Calculated properties

* ordered Ba0.8Sr0.2O in I4/m, #87: r²SCAN EFG V_zz (Ba) 5.01 ×10²¹ V/m², Ba-site field-gradient asymmetry parameter 0.34, size of the Ba NMR quadrupolar coupling C_Q 28.6 MHz, Ba NQR frequency ν_NQR (highest line) 14.6 MHz, EFG V_zz (Sr) 4.51 ×10²¹ V/m², Sr-site field-gradient asymmetry parameter 0.00
* Nb9WO25 in C2, #5: r²SCAN+U EFG V_zz (W) 19.5 ×10²¹ V/m², W-site field-gradient asymmetry parameter 0.00
* HfGa2 in I41/amd, electrons: HSE06 + SOC thermopower at 600 K for a doping level of 1e+18 cm⁻³ 7 μV K⁻¹, thermopower at 600 K for a doping level of 1e+19 cm⁻³ 7 μV K⁻¹, thermopower at 600 K for a doping level of 1e+21 cm⁻³ 9 μV K⁻¹
* Ca2Ti3O8 in C2/m, #12: r²SCAN ΔE_f -3.4 eV atom⁻¹
* HfPt9Al2 in P4/mmm: r²SCAN elastic stiffness constant C11 347 GPa, elastic stiffness constant C12 198 GPa, elastic stiffness constant C13 197 GPa, elastic stiffness constant C33 348 GPa, elastic stiffness constant C44 117 GPa, elastic stiffness constant C66 116 GPa
* Li2NpSnBr8 in P-1, #2: r²SCAN+U E above hull 66 meV/atom, mass density 4.26 g/cm3
* BaHfSe3 in P-1: r²SCAN+rVV10 (remark: without LO-TO splitting) highest Γ-point phonon frequency 236 1/cm
* ordered Ge0.1875Si0.8125 in P1, #1: r²SCAN (remark: signs depend on the cell's orientation) linear electrooptic coefficient r33 (electronic only) 0.01 pm/V, linear electrooptic coefficient r22 (electronic only) 0.01 pm/V, linear electrooptic coefficient r61 (electronic only) 0.01 pm/V, linear electrooptic coefficient r12 (electronic only) 0.01 pm/V, linear electrooptic coefficient r51 (electronic only) 0.00 pm/V, linear electrooptic coefficient r43 (electronic only) 0.00 pm/V
* CuGeAsTe in R3m, #160: HSE ΔE_f -0.1 eV atom⁻¹
* Ti9Ta3Sn6C8 in Pm: r²SCAN bulk modulus B_0 156 GPa
* SrCuZnGe2(100) surface in P4/nmm, #129, 8.6-Å-thick slab: LDA (remark: doubtful) density of states within about 0.2 eV of the Fermi energy 0.489 states/eV per atom
* InTaO4 in P21212, #18: HSE atomic volume 12 Å³ per atom; vs expt.: InTaO4 (P2/c): volume = 11.98 Å³/atom (diffraction)
* Li2ZnSi(0001) surface in P63/mmc, #194, 16.3-Å-thick slab: HSE theoretical band gap 0.0 eV
* ThIr5(10-10) on GaAs(110): r²SCAN+rVV10 with HSE06 band edges (remark: this method failed a lab check: a barrier's change between two metals on one substrate) n-type Schottky barrier 0.807 eV, p-type Schottky barrier 0.499 eV
* Zr2AgSi in P-1: r²SCAN mass density 6.97 g/cm3, formation energy with respect to competing phases 49 meV/atom, E_coh 5.30 eV atom⁻¹, electronic density of states at the Fermi level N(E_F) 0.46 per eV per atom
* Pd4In3Sn3 in Pm, #6: PET-OMat-S (machine-learned potential) VRH shear modulus G 22.15 GPa, Hill-averaged Young's modulus 60.70 GPa, frequency of the highest optical mode at Γ in the computed cell 173.8 1/cm, energy relative to the ordered P2/c structure -5.068 meV/atom, Poisson's ratio (Voigt–Reuss–Hill average) 0.370, aggregate compressional wave velocity V_P 3.489 km/s
* double perovskite Ca2FeWO6 in P21/c: r²SCAN+U mean local plus induced spin moment per Fe atom 4 μB
* AgRhS2 in P21/m: r²SCAN modulus of rigidity 25 GPa, Young modulus 70 GPa
* MnSb2O6Te in C2/c, #15: r²SCAN+U (remark: has imaginary modes; without LO-TO splitting) highest Γ-point phonon frequency 679 1/cm
* In6BAs7 in R3m: r²SCAN atomic volume 27 Å³ per atom
* BaRuN3 in Cmcm, #63: r²SCAN EFG V_zz (Ba) -5.76 ×10²¹ V/m², Ba-site field-gradient asymmetry parameter 0.36, size of the Ba NMR quadrupolar coupling C_Q 32.8 MHz, Ba NQR frequency ν_NQR (highest line) 16.8 MHz, EFG V_zz (Ru) 2.59 ×10²¹ V/m², Ru-site field-gradient asymmetry parameter 0.70
* MgCdTeSe in R3m, #160: r²SCAN+rVV10 VB1–VB2 splitting 0.00 eV
* Ca3PuN4 in C2/m, #12: r²SCAN net spin moment 0.1 Bohr magnetons per atom
* Zn2InGaO5 in P63/mmc, #194: r²SCAN (remark: without LO-TO splitting) highest Γ-point phonon frequency 636 1/cm
* zinc-blende SiC, interstitial Ru, growth conditions giving the lowest defect formation energy: r²SCAN with HSE06 band edges (remark: further charges may be stable) midgap formation energy 7.19 eV
* ScPaVO6 in C2: r²SCAN Sc 3d orbital occupancy per atom 1.2, scandium 3d band centre (filled states only, valence band top at zero) -4.29 eV, Pa 6d orbital occupancy per atom 1.5, protactinium 6d band centre (filled states only, valence band top at zero) -4.86 eV, Pa 5f orbital occupancy per atom 1.4, protactinium 5f band centre (filled states only, valence band top at zero) -3.49 eV
* Ca3Sn2S7 in P63, #173: r²SCAN+rVV10 E above hull 58 meV/atom, E_coh 4.37 eV atom⁻¹, mass density 3.13 g/cm3, energy of formation including the spin-orbit interaction -1.443 eV atom⁻¹
* glassy Al31Si9.8O45.6N13.6: r²SCAN (remark: a learned potential made the glass) dielectric constant κ (static) 8.729
* Na3TeO3F3 in R3, #146: r²SCAN VB1–VB2 splitting 0.00 eV
* NbMo2Ni in R-3m, #166: optB88-vdW density of states within about 0.2 eV of the Fermi energy 0.979 states/eV per atom, average Fermi velocity 4.084 10⁵ m/s
* NiPd2Al3 in P4/mmm: r²SCAN energy width ΔE of the hyperbolic window 0.00 eV, mean imaginary part of the interband dielectric function from 800 to 2500 nm 6.0
* Pb2MgCl6 in P42/mnm, #136: HSE theoretical band gap 4.5 eV